Calculated properties

| Formula | Space group | System | Functional | Volume [Å³ per atom] | lab value |
|---|---|---|---|---|---|
| Y₂CoSe | Cmcm | - | DFT-r2SCAN | 22.8 | - |
| Mg₂CrPd₉ | P4/mmm | - | DFT-r2SCAN | 15.0 | - |
| Cu₂InS₃ | Cc | - | DFT-r2SCAN | 19.8 | - |
| Ga4P2AsSb | I-4 | - | DFT (LDA) | 22.0 | - |
| NbGe | Pnma | - | DFT-PBEsol | 16.4 | - |
| Co2Si | Fm-3m | - | DFT-PBEsol | 11.8 | Co2Si (Pnma): volume 10.89 Å³/atom (diffraction) |
| Mg4RhAu | P4/mmm | - | DFT-r2SCAN | 17.7 | - |
| RbSrSiO₃(OH) | P2₁ | - | DFT-r2SCAN | 14.4 | - |
| Mn₃Cm₂Sb₃O₁₄ | C2/m | - | r2SCAN+U | 12.4 | - |
| RuAsP | Pmn21 | - | DFT-r2SCAN | 15.7 | - |
| Nd2PdPb | P21/m | - | DFT-r2SCAN | 28.3 | - |
| Sr₂CaNi₃Si₆ | C2/m | - | MACE-MPA-0 (machine-learned potential) | 18.5 | - |
| Mn₆Ga₂C | Fm3̄m | - | DFT-r2SCAN | 13.1 | - |
| Co₃Ni | P2₁/m | - | DFT-r2SCAN | 10.6 | - |
| Th₅AsS₄ | Immm | - | DFT-PBEsol | 23.3 | - |
| K2B4O7 | P-1 | - | r2SCAN0 | 11.8 | volume 11.92 Å³/atom (diffraction) |
| GaSn3S7 | P-1 | no spin | r2SCAN+rVV10 | 22.7 | - |
| La₃Al₁₅Ti₅O₃₇ | Cc | - | DFT-HSE06 | 10.4 | volume 9.93 Å³/atom (293 K, diffraction) |
| BiIrS | P2₁/c | - | DFT-r2SCAN | 20.5 | - |
| CuIn₅Se₈ | F4̄3m | - | r2SCAN+rVV10 | 25.2 | - |
| Mn₂Pt₅Ge | Pbam | - | DFT-r2SCAN | 14.9 | - |
| Y₂ZnGa₃ | Pmm2 | - | DFT-r2SCAN | 20.3 | - |
| C14 NbCo2 | P63/mmc | - | DFT-r2SCAN | 13.1 | NbCo2 (Fd-3m): volume 12.95 Å³/atom (diffraction) |
| TlInSe₂ | R3m | - | DFT-r2SCAN | 27.2 | TlInSe2 (I4/mcm): volume 27.77 Å³/atom (diffraction) |